compound; space group; case; measured; functional; result
monoclinic NiP2; C2/c; -; "standard entropy 73.3 J/(mol K) (298 K); NiP2 (cubic pyrite type, Pa-3): heat capacity 66.96 J/(mol K) (ceramic, 303.64 K, calorimetry with 4He cooling)"; r2SCAN meta-GGA; "lowest optical phonon at the zone centre (negative if imaginary) 121.0 cm⁻¹; mean linear thermal expansion coefficient at 300 K 3.944 10⁻⁶/K; mean Grüneisen parameter at 300 K 0.518; heat capacity at constant pressure at 300 K 61.80 J/(mol K); entropy at 298.15 K 61.71 J/(mol K)"
Pd2In3; P-3m1; -; -; r2SCAN meta-GGA; "vibrational entropy (50 K) 30.5 J/(mol K); vibrational entropy (100 K) 86.0 J/(mol K); vibrational entropy (200 K) 161.5 J/(mol K); vibrational entropy (298 K) 209.5 J/(mol K); vibrational entropy (600 K) 295.5 J/(mol K); vibrational entropy (1000 K) 358.5 J/(mol K)"
D024 HfPt3; #194; -; -; r2SCAN meta-GGA; "isochoric heat capacity (50 K) 41.2 J/(mol K); isochoric heat capacity (100 K) 77.2 J/(mol K); isochoric heat capacity (200 K) 93.2 J/(mol K); isochoric heat capacity (298 K) 96.8 J/(mol K); isochoric heat capacity (600 K) 99.2 J/(mol K); isochoric heat capacity (1000 K) 99.6 J/(mol K)"
rhombohedral TaCo2Ni(0001); #166; d_slab = 18.5 Å; -; PBEsol+DMFT; electronic heat capacity coefficient γ 19.464 mJ/(mol K²)
monoclinic Ba3PAt2; #12; -; -; r²SCAN+rVV10; "energy above hull 0.0 meV/atom; states at Fermi level 0.49 per eV per atom; unenhanced Sommerfeld coefficient 6.90 mJ/(mol K²); density 5.69 g/cm³; formation energy with spin-orbit coupling -1.463 eV/atom"
tetragonal Sr2MgIr3Ga4; #115; -; -; r2SCAN meta-GGA; "energy above hull 82 meV/atom; cohesive energy 4.34 eV/atom; states at Fermi level 0.52 per eV per atom; unenhanced Sommerfeld coefficient 12.2 mJ/(mol K²); density 8.86 g/cm³; formation energy with spin-orbit coupling -0.525 eV/atom"
NiIrBi6; C2/m; -; -; r²SCAN+rVV10; "energy above hull 24 meV/atom; cohesive energy 3.48 eV/atom; states at Fermi level 0.45 per eV per atom; unenhanced Sommerfeld coefficient 8.48 mJ/(mol K²); density 11.24 g/cm³; formation energy with spin-orbit coupling 0.052 eV/atom"
PdAl2O4; P2/m; -; -; PET-MAD, harmonic, on a structure that the potential relaxed and DFT didn't; "ratio of the lowest phonon gap's upper edge to its lower (1 if there is no gap) by a learned potential 1; zero-point energy by a learned potential 83.7 meV per atom; vibrational entropy at 298 K by a learned potential 98.0 J/(mol K)"
tetragonal MoMnIr6; #123; -; -; r2SCAN meta-GGA; "energy above hull 0.0 meV/atom; cohesive energy 6.78 eV/atom; states at Fermi level 0.60 per eV per atom; unenhanced Sommerfeld coefficient 11.36 mJ/(mol K²); density 19.04 g/cm³; formation energy with spin-orbit coupling -0.325 eV/atom"
orthorhombic FeCo10Ni; #25; 15 GPa; -; PBEsol+DMFT; electronic heat capacity coefficient γ 136.7 mJ/(mol K²)
tetragonal Mo3Au2; #139; lattice fixed to that of Ta3Au2; -; PBEsol+DMFT; electronic heat capacity coefficient γ 8.660 mJ/(mol K²)
monoclinic PtAu2MoO6; #13; -; -; PET-MAD, harmonic, at constant volume, on a structure that the potential relaxed and DFT didn't; harmonic heat capacity at 298 K by a learned potential 191 J/(mol K)